* fluorite-type strontium chloride (space group No. 225): revTPSS isotropic shear modulus 14.7 GPa, isotropic Young's modulus 38.8 GPa, isotropic Poisson's ratio 0.316, elastic constant C11 69.4 GPa, elastic constant C12 18.1 GPa, elastic constant C13 18.1 GPa; vs experiment: shear modulus 16.1 GPa (fluorite), Poisson's ratio 0.313 (fluorite, single crystal, 300 K, isotropic Hill average from single-crystal elastic constants, ultrasonic pulse), C11 70.2 GPa (195 K, ultrasonic pulse echo), C12 16.4 GPa
* zirconium tin carbide MAX phase: DFT-PBEsol isotropic shear modulus 87.0 GPa, isotropic Young's modulus 216 GPa, isotropic Poisson's ratio 0.243, elastic constant C11 243 GPa, elastic constant C12 68.2 GPa, elastic constant C13 98.5 GPa; vs experiment: Young's modulus 178 GPa
* hcp hafnium: PBE0 isotropic shear modulus 79.0 GPa, isotropic Young's modulus 193 GPa, isotropic Poisson's ratio 0.220, elastic constant C11 215 GPa, elastic constant C12 65.3 GPa, elastic constant C13 59.0 GPa; vs experiment: shear modulus 56 GPa (293 K), Young's modulus 137 GPa (A3), Poisson's ratio 0.289 (hcp), C11 181 GPa (hexagonal, single crystal, 298 K), C12 74.5 GPa (single crystal), C13 66.1 GPa (hcp, single crystal, 298 K, contains 4.1 mass% Zr)
* rhenium carbide (Re2C) (space group No. 194): HSEsol isotropic shear modulus 317 GPa, isotropic Young's modulus 776 GPa, isotropic Poisson's ratio 0.223, elastic constant C11 848 GPa, elastic constant C12 257 GPa, elastic constant C13 228 GPa
* brownmillerite Sr2Co2O5 (space group No. 46): r2SCAN+D4 isotropic shear modulus 47.5 GPa, isotropic Young's modulus 124 GPa, isotropic Poisson's ratio 0.311, elastic constant C11 153 GPa, elastic constant C12 91.2 GPa, elastic constant C13 74.9 GPa
* gadolinium lithium fluoride (LiGdF4) (space group No. 88): PBE0 isotropic shear modulus 33.2 GPa, isotropic Young's modulus 87.6 GPa, isotropic Poisson's ratio 0.319, elastic constant C11 115 GPa, elastic constant C12 53.1 GPa, elastic constant C13 61.0 GPa
* hcp Y (space group P63/mmc): revTPSS isotropic shear modulus 28.0 GPa, isotropic Young's modulus 68.8 GPa, isotropic Poisson's ratio 0.229, elastic constant C11 80.8 GPa, elastic constant C12 25.8 GPa, elastic constant C13 20.8 GPa; vs experiment: shear modulus 25.6 GPa (hexagonal), Young's modulus 66 GPa, Poisson's ratio 0.243 (α), C11 77.9 GPa (295 K, measured values compiled by Hearmon), C12 28.5 GPa (hcp, single crystal, 350 K), C13 20 GPa
* chlorargyrite (silver(I) chloride): RPBE isotropic shear modulus 3.95 GPa, isotropic Young's modulus 11.3 GPa, isotropic Poisson's ratio 0.436, elastic constant C11 31.8 GPa, elastic constant C12 28.6 GPa, elastic constant C13 28.6 GPa; vs experiment: shear modulus 8.1 GPa (rocksalt), Young's modulus 19.99 GPa (single crystal), Poisson's ratio 0.41 (cerargyrite), C11 59.85 GPa (NaCl type, single crystal, 300 K, adiabatic), C12 36.46 GPa (single crystal, 300 K)
* WB4 (space group P63/mmc): DFT-PBEsol isotropic shear modulus 223 GPa, isotropic Young's modulus 540 GPa, isotropic Poisson's ratio 0.208, elastic constant C11 572 GPa, elastic constant C12 132 GPa, elastic constant C13 108 GPa
* neodymium orthophosphate (NdPO4) (space group No. 14): PBE+D3 isotropic shear modulus 58.7 GPa, isotropic Young's modulus 151 GPa, isotropic Poisson's ratio 0.289, elastic constant C11 254 GPa, elastic constant C12 69.0 GPa, elastic constant C13 73.1 GPa; vs experiment: shear modulus 63 GPa (polycrystal), Young's modulus 157 GPa (monazite)
* Ti2InC MAX phase: r2SCAN+D3 isotropic shear modulus 111 GPa, isotropic Young's modulus 265 GPa, isotropic Poisson's ratio 0.194, elastic constant C11 316 GPa, elastic constant C12 73.1 GPa, elastic constant C13 61.3 GPa
* alpha-cesium chloride: rVV10 isotropic shear modulus 12.2 GPa, isotropic Young's modulus 30.8 GPa, isotropic Poisson's ratio 0.265, elastic constant C11 40.5 GPa, elastic constant C12 12.5 GPa, elastic constant C13 12.5 GPa; vs experiment: shear modulus 10 GPa (cubic, 293 K, polycrystal average from single-crystal data), Young's modulus 25 GPa, Poisson's ratio 0.27 (cubic, 293 K, polycrystal average from single-crystal data), C11 36.83 GPa (CsCl type, single crystal, 286 K, adiabatic), C12 8.82 GPa (CsCl type, single crystal, 298 K, adiabatic)